DFT results

When T-gadolinium tantalate is calculated with r2SCAN, the net moment is 0.00 μB per atom. In experiments on GdTaO4 (C2/c), the saturation moment per atom is 1.147 μB (powder, saturating magnetisation at 2 K and 9 T). When KBrF<sub>4</sub> (potassium tetrafluorobromate) (space group I4/mcm, no. 140) is calculated with PET-OMAD-S (machine-learned potential), the lowest optical phonon at the zone centre (negative if imaginary) is 64.76 cm⁻¹. When BaAgP (space group P6<sub>3</sub>/mmc, no. 194) is calculated with HSE06, the calculated band gap is 0.75 eV. We ran HSE06 on AgCdI<sub>3</sub> (space group Cc, no. 9) and found that its calculated least direct gap is 2.92 eV and its density is 4.83 g/cm³.